Computed values

Formula & Symmetry & Theory & Electronic heat capacity coefficient γ$_{el}$ [mJ/(mol K²)] & measured \\
\hline
LaPt3Si & P4mm & PBEsol with the coupling to phonons & 12.13 & Sommerfeld coefficient = 11 mJ/(mol K²) (normal state, specific heat) \\
rock-salt TiN & Fm-3m & PBEsol with the coupling to phonons & 3.14 & Sommerfeld coefficient = 3.3 mJ/(mol K²) (B1, low-temperature specific heat) \\
tetragonal LaRuSi$_{3}$ & I4mm & PBEsol with the coupling to phonons & 6.69 & Sommerfeld coefficient = 6.5 mJ/(mol K²) (at a low temperature, by relaxation calorimetry, on a polycrystal) \\
chromium aluminum carbide MAX phase & P6$_{3}$/mmc & PBEsol with the coupling to phonons & 8.02 & Sommerfeld coefficient = 15.12 mJ/(mol K²) (Cr2AlC type, specific heat) \\